First-principles data

BaY2Rh9 (space group R-3m) by DFT-r2SCAN -> zz component of the Ba electric-field-gradient tensor in its principal axis system 2.18 ×10²¹ V/m², EFG asymmetry (Ba) 0.00, Ba quadrupolar coupling magnitude 12.4 MHz, position of the highest-frequency peak in the barium NQR spectrum 6.21 MHz, zz component of the Y electric-field-gradient tensor in its principal axis system 3.30 ×10²¹ V/m², EFG asymmetry (Y) 0.00
BaTiO3 (space group Amm2), N_O center, site 4e at 0.5 0.24 0.27 by r²SCAN with HSE06 band edges (remark: By its imaginary polar vibration the perfect crystal would distort at 0 K, and these numbers are for the undistorted form) -> emission bandwidth at room temperature for electron capture by a center of charge 0 0.65 eV
ZnLuAlSe4 (space group I-4), at 4 GPa by HSEsol -> theoretical energy band gap 2.50 eV
LiGeS2 (space group P-1) by DFT-r2SCAN -> elastic shear modulus 11 GPa, Young's modulus of elasticity 29 GPa
Tm2AlSi2 (space group Immm) by DFT-r2SCAN -> temperature coefficient of resistance (TCR) at room temperature 0.39 % per K, resistivity ρ at T = 77 K 2.9 uOhm cm, 8 nm wire resistivity at room temperature along the best of three axes 24 uOhm cm, current-weighted average electron MFP ⟨ℓ⟩ at room temperature 7.4 nm, Drude relaxation time at room temperature 11 fs, electronic thermal conductivity from the Wiedemann–Franz law at room temperature 30 W/(m·K)
Ba2CrO4 (space group Pnma), (100)-oriented surface, terminated by O (out of BaO), with Ba (out of BaO) and Ba beneath, from the bulk band edges by r²SCAN+U -> conduction band minimum below the vacuum level 0.91 eV
Ba7In3O2 (space group I4/mmm) by r²SCAN+rVV10 -> calculated density 5.22 g/cm^3, energy relative to competing phases 68 meV per atom, E_coh 3.66 eV atom⁻¹, total DOS at the Fermi energy 0.50 per eV per atom
BaLaCuS3 (space group Pnma) by DFT-r2SCAN (remark: without LO-TO splitting) -> highest-frequency Γ mode without LO–TO splitting 291 1/cm
HfSnPtS6 (space group P3m1) by RPA@r²SCAN -> ΔHf -0.98 eV atom⁻¹
YCuSTe (space group P21/c) by DFT-PBEsol (remark: without LO-TO splitting) -> highest-frequency Γ mode without LO–TO splitting 308 1/cm
stannite Cu2CdSnSe4 (space group I-42m) by B3LYP -> mean atomic volume 26.2 Å³/atom [lab value: volume = 24.26 Å³/atom (diffraction)]
K2FeCr2O8·2H2O (space group P-1) by r²SCAN+U -> conduction-band effective mass 8.10 mₑ
BiCuP2Te6 (space group R-3) by r²SCAN+rVV10 -> ΔHf 0.01 eV atom⁻¹
LiCN (space group Pnma) by DFT-r2SCAN -> hole effective mass along [100] 4.5 mₑ, c-axis hole mass mh,c 12 mₑ, b-axis hole effective mass 29 mₑ
Ca4Si2O7F2 (space group P21/c) by DFT-r2SCAN -> bulk modulus B 94 GPa
BaSe3 (space group P-421m), Cl on Se's site, site 4e at 0.19 0.69 0.48, in the growth that favours it most by r²SCAN+rVV10 with HSE06 band edges -> E_form (EF at midgap) 1.06 eV
Mn(AsF6)2 (space group I-42d) by r²SCAN+U and HSE06 -> highest polar LO phonon frequency 778 1/cm
Ag(NO3)2 (space group C2/c) by r²SCAN+rVV10 -> mean atomic volume 13.6 Å³/atom
VCrB4 (space group P6/mmm) by DFT-r2SCAN -> Cr quadrupolar coupling magnitude 8.49 MHz, position of the highest-frequency peak in the chromium NQR spectrum 4.25 MHz, zz component of the B electric-field-gradient tensor in its principal axis system 0.43 ×10²¹ V/m², EFG asymmetry (B) 0.00, B quadrupolar coupling magnitude 0.423 MHz, position of the highest-frequency peak in the boron NQR spectrum 0.212 MHz
Sr3SSe2 (space group Immm) by DFT-PBEsol -> harmonic average of the effective mass of holes over crystal directions 0.430 mₑ, G_VRH 30.81 GPa, Young's modulus (Voigt–Reuss–Hill average) 76.05 GPa, Poisson's ratio from the Hill-averaged bulk and shear moduli 0.234, aggregate compressional wave velocity VP 4.516 km/s
Sc3Ni6Si2 (space group Im-3m) by DFT-r2SCAN -> ΔHf -0.70 eV atom⁻¹
Ba3Mn2WO9 (space group P-3m1) by DFT-r2SCAN -> magnitude of the Mn spin magnetic moment with spin-orbit coupling 3.41 μ_B, total spin moment (SOC included) 8.00 μB per formula unit
Ca5P3O12F (0001) covered by PdCu3 (111) by r²SCAN+rVV10 -> shortest nearest-neighbour distance across the interface 2.12 Å, interface dipole potential step ΔV 1.44 eV
Sn3Ge8Si (space group Cm), C_Ge center (site 8 of 8), 1 in 24 by DFT-HSE06 -> theoretical ε(lowest unoccupied) − ε(highest occupied) 0.115 eV
BaSi6N8 (space group Imm2), at 600 K by DFT-r2SCAN -> frequency at which the normalised accumulated lattice thermal conductivity for 100 nm crystallites reaches 50% 251 1/cm, frequency at which the normalised accumulated lattice thermal conductivity for 100 nm crystallites reaches 90% 484 1/cm
Sr2BiGaO6 (space group I4/m) by DFT-HSE06 -> theoretical energy band gap 1.76 eV
Lu2S2Te (space group Immm) by DFT-r2SCAN -> calculated density 6.367 g/cm^3, average nearest-neighbor distance 2.735 Å, cell length a 4.082 Å, lattice parameter b 5.265 Å, unit cell dimension c 13.15 Å, average Lu-site bond length (6 nearest neighbors) 2.783 Å
Mg2B (space group R3m) by DFT-r2SCAN -> DOS at EF 0.30 per eV per atom
AlZn3 (space group R-3m), +3% biaxial strain in the (0001) plane, other dimensions held by PET-OMat-S (machine-learned potential) -> lowest optical phonon frequency at Γ (imaginary shown as negative) 74.35 1/cm
Rb2PtTe2 (space group Immm), conduction-band electrons by HSE06+SOC -> maximum PF/τ at room temperature 21 ×10¹⁰ W/(m K² s), maximum PF/τ at 600 K 45 ×10¹⁰ W/(m K² s), maximum PF/τ at 900 K 65 ×10¹⁰ W/(m K² s)
Zr2Be2Pb (space group Cmmm) by DFT-r2SCAN -> mean atomic volume 17.2 Å³/atom
SrAuCuGe2 (space group I-4m2), +0.75% biaxial strain in the (001) plane by HSE12 (remark: without LO-TO splitting) -> highest-frequency Γ mode without LO–TO splitting 227 1/cm